Calculated properties

HSE06 gives GeAs2 in Pbam a computed least direct gap of 1.33 eV. As measured, it has a band gap of 1.06 eV. HSE06 gives Ca<sub>12</sub>Ga<sub>8</sub>Al<sub>3</sub>Si<sub>12</sub>AsN<sub>36</sub> in P1 a computed least direct gap of 2.97 eV and a computed band gap with spin-orbit coupling of 2.90 eV. HSE06 predicts that GeSe<sub>2</sub>S in Cc has a computed least direct gap of 2.58 eV. r²SCAN+rVV10 predicts that PdP<sub>2</sub>S<sub>6</sub> in C2 has a computed least direct gap of 0.95 eV. HSE06 predicts that C<sub>13</sub>H<sub>14</sub>BrNO in P2<sub>1</sub> has a computed least direct gap of 4.33 eV and a computed band gap with spin-orbit coupling of 4.33 eV. G₀W₀@r²SCAN+U predicts that CdI2-type manganese diiodide (r2SCAN+U+rVV10 relaxed structure) has a computed least direct gap of 4.58 eV. In the lab, MnI2 (P-3m1) shows a band gap of 4.4 eV (film, 1 layer, scanning tunnelling microscopy and spectroscopy). r²SCAN+rVV10 gives RbCuUSe<sub>3</sub> in Cmcm a computed least direct gap of 0.62 eV. HSE06 predicts that Li<sub>2</sub>ZnGeSe<sub>2</sub>S<sub>2</sub> in Pmn2<sub>1</sub> has a computed least direct gap of 3.07 eV and a computed band gap with spin-orbit coupling of 2.98 eV. HSE06 predicts that TlIn<sub>5</sub>S<sub>6</sub> in P2<sub>1</sub>/m has a computed least direct gap of 1.73 eV. r²SCAN+rVV10 gives NaBiMgBr<sub>6</sub> in P-31c a computed least direct gap of 3.92 eV and a computed band gap with spin-orbit coupling of 2.82 eV. HSE06 predicts that Li2SrCeCl8 in P2/m has a computed least direct gap of 2.61 eV, a computed band gap with spin-orbit coupling of 2.46 eV and a computed least direct gap with spin-orbit coupling of 2.46 eV. HSE06 gives ilmenite-type MgGeO3 in R-3 a computed least direct gap of 6.14 eV and a computed band gap with spin-orbit coupling of 6.01 eV. In the lab, MgGeO3 (Pbca) shows an optical gap of 5.68 eV (polycrystal, 295 K, diffuse reflectance). HSE06 predicts that hexagonal samarium manganese aluminum sulfide (Sm3MnAlS7) in P63 (remark: 4f levels left out) has a computed least direct gap of 2.96 eV. HSE06 gives Tl<sub>2</sub>HCl<sub>3</sub> in P-1 a computed least direct gap of 4.29 eV, a computed band gap with spin-orbit coupling of 4.02 eV and a computed least direct gap with spin-orbit coupling of 4.06 eV. HSE06 predicts that monoclinic cesium strontium uranium sulfide (Cs3Sr2US6) in C2/m has a computed least direct gap of 2.92 eV. GW (G₀W₀@r²SCAN) predicts that scheelite-type calcium molybdenum oxide has a computed least direct gap of 5.71 eV, a quasiparticle weight at valence top of 0.76, a quasiparticle weight at conduction bottom of 0.79, a computed band gap with spin-orbit coupling of 5.70 eV and a computed least direct gap with spin-orbit coupling of 5.70 eV. Experiment gives CaMoO4 (I41/a) a band gap of 3.79 eV (tetragonal scheelite, powder, UV-vis diffuse reflectance) and a band gap of 4.5 eV (tetragonal scheelite, single crystal, optical absorption). r²SCAN+rVV10 predicts that copper antimony ditelluride in Pnma has a computed least direct gap of 0.71 eV and a computed band gap with spin-orbit coupling of 0.33 eV. HSE06 gives Na6PbBr8 in Fm-3m a computed least direct gap of 4.73 eV, a computed band gap with spin-orbit coupling of 3.82 eV and a computed least direct gap with spin-orbit coupling of 4.16 eV. HSE06 gives ErPSe<sub>4</sub> in P-1 (remark: 4f levels left out) a computed least direct gap of 2.22 eV. HSE06 predicts that Ba<sub>2</sub>CrO<sub>4</sub> in Pnma has a computed least direct gap of 3.27 eV. r²SCAN+rVV10 predicts that Rb3I2Br in P-3m1 has a computed least direct gap of 4.35 eV and a computed band gap with spin-orbit coupling of 4.05 eV. HSE06 gives CaCrIrO<sub>6</sub> in P-31c a computed least direct gap of 1.32 eV. HSE06 predicts that KPbScBr<sub>6</sub> in P-31c has a computed least direct gap of 4.30 eV, a computed band gap with spin-orbit coupling of 3.94 eV and a computed least direct gap with spin-orbit coupling of 3.94 eV. HSE06 gives PdIBr<sub>4</sub> in P-1 a computed least direct gap of 1.22 eV.